Simulation summary

the palladium silicide (0001) (Fe2P structure)–thallium (0001) interface was studied in r2SCAN+rVV10, where its interfacial work of separation equals 1.65 J/m², its work of adhesion (capped at twice the metal surface energy) equals 0.94 J/m², its Young–Dupré contact angle equals 0 deg and its interface distance d_int equals 2.05 Å.

rhombohedral MnHfO₃ [R3̄, #148] was studied in r2SCAN+U, where its me* equals 0.50 mₑ.

rhombohedral Ni₃MnSe₆ [R3, #146] was studied in r²SCAN, where its mean atoms-in-molecules (AIM) charge on Ni equals 0.55 e, its mean atoms-in-molecules (AIM) charge on Mn equals 1.12 e and its mean atoms-in-molecules (AIM) charge on Se equals -0.46 e.

Within HSE06+SOC, holes in Zn2Ga2O5 [R3m] is found to have a S at carrier concentration 1e+18 cm⁻³ and T = 600 K of 782 μV/K, a S at carrier concentration 1e+19 cm⁻³ and T = 600 K of 583 μV/K, a S at carrier concentration 1e+20 cm⁻³ and T = 600 K of 385 μV/K and a S at carrier concentration 1e+21 cm⁻³ and T = 600 K of 188 μV/K.

Within r2SCAN with HSE06 band edges, largely disordered BeTi in contact with a-HfO₂, with 2 O/nm² at the interface (remark: a learned potential made the glass; doubtful) is found to have a Schottky barrier Φp of 4.294 eV.

orthorhombic IF₇ [Aea2, #41] was studied in r2SCAN+rVV10, where its ΔE_hull equals 0.0 meV per atom, its cohesive energy Ec equals 2.43 eV/atom, its ρ_calc equals 3.92 g cm⁻³ and its formation energy with SOC equals -1.460 eV/atom. Experiment gives it a density of 3.62 g/cm³ (I, orthorhombic, 128 K).

Within r²SCAN, hexagonal Nb₇Fe₆B₈ [P6/m, #175] (remark: metallic, and in good metals electrons carry most of the heat) is found to have a K/G of 1.34, a longitudinal elastic wave velocity (vl) of 7.74 km/s, a transverse wave speed cT of 4.74 km/s, a vm of 5.23 km/s, a Debye temperature TD of 703 K and a theoretical minimum κL of 1.9 W/m-K.

Within HSE06+D3, cubic GaAs is found to have a V/N of 22 Å^3/atom. Experimentally, it has a volume of 22.59 Å³/atom (diffraction).

tetragonal Ba₂Pt₄GaSn₃ [P4̄m2, #115] was studied in r²SCAN, where its V/N equals 24 Å^3/atom.

Within r²SCAN, trigonal Cd₂MnI₆ [P3̄1m, #162] is found to have a r2SCAN saturation magnetization μ_0M_s of 0.00 T.

Within r²SCAN, orthorhombic Ti₂Ir [Cmcm, #63] is found to have a real dielectric function ε1(633 nm) of 0.67 and an imaginary relative permittivity (2nk) at 633 nm of 32.

Within r2SCAN+rVV10, Li3As4O12 [C2/m] (remark: the magnetic order is undecided) is found to have a net magnetic moment μ of 0.1 μB per atom.

tetragonal MgFeAlO₄ [P4₁22, #91] was studied in r2SCAN+U, where its V/N equals 10 Å^3/atom.

Zr5Ti7O24 [Pc] was studied in r²SCAN, where its calculated Eg equals 3.6 eV.

Within r²SCAN, rhombohedral MgIn₄SnS₈ [R3m, #160] is found to have a bulk modulus K of 66 GPa.

Within r2SCAN+rVV10, C5H3CuIN3S [P21/c] is found to have an elastic modulus c11 of 28.3 GPa, an elastic modulus c12 of 15.5 GPa, an elastic modulus c13 of 15.8 GPa, an elastic modulus c22 of 21.0 GPa, an elastic modulus c23 of 13.4 GPa and an elastic modulus c33 of 29.0 GPa.